Computed values

TlLuOS (space group R-3m) by r2SCAN+rVV10 -> volumetric mass density 8.75 g/cm³, cohesive energy per atom 5.54 eV per atom
Be5Nb (space group P6/mmm) by GGA-PBEsol -> logarithmically averaged phonon energy ħω_log 35.6 meV, λL (clean limit) 49 nm, coherence length ξ of the defect-free superconductor 192 nm, spread of SC gap Δ(k) over the FS 44 %, λ⟨ω²⟩ 1089 meV²
AcHO (space group Pnma) by r²SCAN -> atomic volume 17.5 Å3/atom
SnCs2I6 double perovskite by r2SCAN+rVV10 -> volumetric mass density 4.86 g/cm³, cohesive energy per atom 2.61 eV per atom
PbVTiS6, free-standing 2D crystal by GGA-PBE -> vacuum work function 5.99 eV
CoPtF6 (space group R-3) by HSE -> calculated band gap 3.69 eV
TiScP2 (space group R-3m) by r2SCAN+rVV10 -> volumetric mass density 3.82 g/cm³, signed distance to the hull of all other phases (positive above) 52 meV atom⁻¹, cohesive energy per atom 5.53 eV per atom, DOS(EF) 0.54 per eV per atom
BaGe2I4 (space group P-3m1) by r2SCAN+rVV10 -> atomic volume 40.8 Å3/atom
PbSnGe2 (space group Pmm2), ε_biax = -2.4% in the (100) plane by GGA-PBE -> D(E) averaged from about 0.2 eV below to about 0.2 eV above EF 0.166 states/eV per atom
rock-salt CsF (space group Fm-3m), K substituting for Cs, 1 in 16 by PET-OMat-S (machine-learned potential) -> ΔE_sub 0.05 eV
CuPt (space group P-6m2) by GGA-PBEsol -> atomic volume 13.4 Å3/atom
AlPN2 (space group C2/m) by DFT-LDA -> heat of formation -0.83 eV per atom
cubic perovskite SnPbO3 (space group Pm-3m) by B3PW91 -> calculated band gap 2.94 eV; vs lab value: SnPbO3 (Fd-3m): band gap 2.8 eV (powder, UV-vis diffuse reflectance)
Nb (space group Im-3m) by GFN1-xTB (tight binding) -> atomic volume 19.1 Å3/atom; vs lab value: volume 18.07 Å³/atom (diffraction)
NbZrN (space group P3m1) by MACE-MPA-0 (machine-learned potential) -> bulk modulus 175 GPa
zincblende BeSe (space group F-43m), +2.4% axial strain in the [110] direction by GGA-PBEsol -> Hill-averaged shear modulus GH 52.73 GPa, Young's modulus (Voigt–Reuss–Hill average) 128.4 GPa, ΔE vs. the undeformed cell 3.709 meV atom⁻¹, uniaxial normal stress (compression negative) 3.080 GPa, Poisson's ratio from the Hill-averaged bulk and shear moduli 0.218